LiTl2YCl6 [Fm-3m]
functional: r2SCAN+rVV10
ρ_calc: 4.54 g/cc
formation energy with respect to competing phases: 29 meV/atom
cohesive energy E_c: 3.86 eV atom⁻¹
experiment: LiTl2YCl6 (phase not stated): density 4.58 g/cm³ (single crystal, 1% Ce-doped)

ZnAc2O4 [P4/nmm]
functional: r²SCAN
electron effective mass m*: 0.53 m0

AlNiSi [Pnma]
functional: r²SCAN
solar absorptivity of a planar surface: 39 %
plasmonic quality factor −ε_1/ε_2 at 633 nm: 0.00
reflectance at 633 nm: 52 %
T_vis (daylight, 10 nm thick film): 18 %
difference in %R between polarizations (λ = 633 nm): 7 points
CIELAB a* − b*: -3

ordered CdTe0.25Se0.75 [Cm]
functional: PET-OMAD-S (machine-learned potential)
E_f: -0.51 eV atom⁻¹

Cu2LuSi2 [I4/mmm]
functional: r²SCAN
computed bandgap: 0.00 eV
experiment: band gap 0 eV (a metal, no gap)

CoRh2Zn [Fm-3m], double counting: fixed, kelvin: 600
functional: PBEsol+DMFT at 600 K with a fixed double counting, paramagnetic
DMFT-calculated electronic gap of the paramagnet: 0.0 eV
largest long-lived local moment of the paramagnet along a single axis from dynamical mean-field theory: 1.9 Bohr magnetons
largest unscreened (instantaneous) local moment along one axis within DMFT: 2.08 Bohr magnetons

ordered SnZr0.5Ti0.5O3 [P4mm]
functional: r²SCAN
remark: doubtful
electron effective mass m*: 0.54 m0

PrP (100) [Fm-3m]
functional: RPBE
adsorption energy of atomic hydrogen at the GGA-RPBE level: 0.48 eV
energy of adsorption of CH3 (GGA-RPBE): 1.51 eV
RPBE ΔΔE_ads (H − CH3): -1.03 eV

AgBaLiSe2 [P3m1]
functional: r2SCAN+rVV10
total magnetic moment per atom: 0.00 Bohr magnetons per atom

CrFeO3 [R-3]
functional: r²SCAN
ρ_calc: 5.26 g/cc
formation energy with respect to competing phases: 10 meV/atom
cohesive energy E_c: 5.39 eV atom⁻¹
experiment: CrFeO3 (R-3c): density 5 g/cm³

Ge2O3 [R-3]
functional: HSE06
computed min. direct gap: 4.61 eV

SrAu2GeSe4 [I222]
functional: r2SCAN+rVV10
average volume per atom: 26.4 Å3/atom

NaLaRuH6 [F-43m]
functional: r²SCAN
total magnetic moment per atom: 0.00 Bohr magnetons per atom

Ga3Ca5 [I4/mcm]
functional: PBEsol, Reuss's bound at 300 K
Reuss lower bound on the bulk modulus at T = 300 K from GGA-PBEsol: 30.8 GPa

Bi2TeO6 [P21/c]
functional: r2SCAN, of the electrons alone, at long wavelengths
birefringence: 0.096
index of refraction: 2.333

ordered inverse spinel SnZn2O4 [P4122], carriers: electrons
functional: HSE06
minimum same-k energy spacing from the lowest conduction band to the next near the conduction band minimum in HSE06: 2.92 eV
minimum vertical separation between the two lowest conduction bands near the CBM (HSE06, up to 5 eV): 2.92 eV

zinc-blende SiC
functional: PBE
static dielectric constant κ: 10.3
experiment: static permittivity 9.7 (3C, 298 K)

Li [Fm-3m]
functional: PBE
remark: doubtful
mean Gruneisen parameter ⟨γ⟩ (300 K): 0.864
experiment: Li (bcc, Im-3m): Grüneisen parameter 0.9

ZnPd [P4/mmm], on the lattice of NiZn
functional: PBEsol
electronic density of states near the Fermi level (within about 0.2 eV): 0.180 states/eV per atom
average electron speed at the Fermi level: 11.97 10⁵ m/s
G_VRH: 120.7 GPa
Hill-averaged Young's modulus: 328.1 GPa
elastic stiffness c11: 574.1 GPa
elastic stiffness c12: 254.0 GPa

AuNaS2 [P4/mbm]
functional: r²SCAN
clamped-ion dielectric permittivity ε(∞): 7.02
minimum optical vibrational frequency: -32 cm-1
ω_max(Γ) with LO–TO splitting: 352 cm-1

PdRhGe2 [P21/c]
functional: r²SCAN
total magnetic moment per atom: 0.00 Bohr magnetons per atom

ZnTe [R3m]
functional: HSE06
computed bandgap: 2.27 eV
experiment: ZnTe (F-43m): band gap 2.39 eV (2 K)

PtGeS [Pca21]
functional: r2SCAN+rVV10
electron effective mass m*: 0.27 m0

NaK2OI [Cmcm]
functional: r2SCAN+rVV10
total magnetic moment per atom: 0.00 Bohr magnetons per atom